First-principles data

r2SCAN+U run on Be1 F4 Fe1 (No. 141) finished: largest local moment = 3.57 Bohr magnetons, μ_0M = 0.00 T, FM stabilisation energy against the most favourable competing order = -7 meV per magnetic atom
EAM (force field) run on Pd2 Ti1 (No. 139) (remark: doubtful: it relaxed to a cell whose proportions differ from the given one's by over 8%) finished: V/N = 16.3 A^3/atom
HSE06 run on Ge1 Li2 O4 Zn1 (No. 31) finished: computed band gap E_g = 5.04 eV
r²SCAN run on K2 P2 Si1 (No. 72) finished: ρ_calc = 2.06 g/cm³, atomization energy per atom = 3.24 eV atom⁻¹
r²SCAN run on K2HgSe4 (I-42d) finished: ρ_calc = 3.09 g/cm³, decomposition energy (negative if stable) = 101 meV atom⁻¹, atomization energy per atom = 2.41 eV atom⁻¹
r²SCAN run on B1 Se1 (No. 166) finished: shear modulus G = 31 GPa, elastic modulus (E) = 72 GPa
r2SCAN+D4 run on I2 Li4 O1 (No. 139) finished: V/N = 18.6 A^3/atom
r²SCAN run on Ga6 Li3 Zn1 (No. 166) finished: ρ_calc = 4.84 g/cm³, atomization energy per atom = 2.58 eV atom⁻¹, DOS(E_F) = 0.03 per eV per atom
PET-OMAD-S (machine-learned potential) run on β-HgS (No. 216) finished: V/N = 25.3 A^3/atom [experiment: volume = 25.05 Å³/atom (diffraction)]
r²SCAN run on ordered RuGe0.5Si0.5 (No. 225) finished: computed band gap E_g = 0.00 eV [experiment: RuGe0.5Si0.5 (alloy, P213): band gap = 0.2 eV (electrical transport)]
r²SCAN run on O2 Si1 (No. 115) finished: ρ_calc = 1.63 g/cm³, decomposition energy (negative if stable) = 36 meV atom⁻¹, atomization energy per atom = 6.43 eV atom⁻¹ [experiment: O2 Si1 (amorphous, fused quartz glass): density = 2.2 g/cm³ (293 K); O2 Si1 (phase not stated): cohesive energy = 1864.9 kJ/mol (298 K)]
PET-OMAD-S (machine-learned potential) run on Li1 Sb1 Te2 (No. 166) finished: V/N = 27.3 A^3/atom
HSE06 run on BaCl2 (Fm-3m), on the lattice of SrCl2 finished: computed band gap E_g = 7.38 eV
r²SCAN run on MgIn (P4/mmm) finished: r2SCAN square-wire resistivity ρ (w = 8 nm, T = 300 K) = 11.0 μΩ cm
r2SCAN+U, scaled to measurement run on TlMgCl3 (Pnma), ion: Mn2+ finished: E_em(Mn²⁺) from r²SCAN+U = 1.83 eV
HSE06 run on Ge2 I6 Li1 Rb1 (No. 146) finished: computed band gap E_g = 2.76 eV
r²SCAN run on Au1 Ga1 Mg1 (No. 62) finished: spectral width of the hyperbolic region = 0.00 eV, metric chroma (C*) = 5, L* = 80, a* = 2, color coordinate b* = -4, smallest principal value of ħω_p = 5.60 eV
r²SCAN run on Cu2MnSiTe4 (Pmn21) finished: largest local moment = 4.35 Bohr magnetons, μ_0M = 0.00 T, FM stabilisation energy against the most favourable competing order = -5 meV per magnetic atom
VASP (PBEsol with hybrid band edges) run on SnSe with 30% SnS, doped with 10^18.57 cm⁻³ Na, grown at 300 °C with anion share 1 (remark: in holes, at the solubility limit) finished: common logarithm of the doping limit per cubic centimetre = 19.51
PBE run on As1 Ga1 In1 P1 (No. 8), P(i)× defect, 36-atom host supercell finished: maximum atomic displacement in the host lattice = 1.319 Å
r²SCAN run on Sc2 Si1 Tc3 (No. 194) finished: computed band gap E_g = 0.00 eV
r²SCAN run on pyrochlore Sc2Si2O7 (Fd-3m) finished: E_form = -3.37 eV atom⁻¹
PBEsol run on zircon-type LuPO4 finished: V/N = 11.5 A^3/atom [experiment: volume = 11.45 Å³/atom (diffraction)]
rev-vdW-DF2 run on rhombohedral WS2 finished: compression modulus = 59 GPa [experiment: WS2 (P63/mmc): bulk modulus = 61 GPa]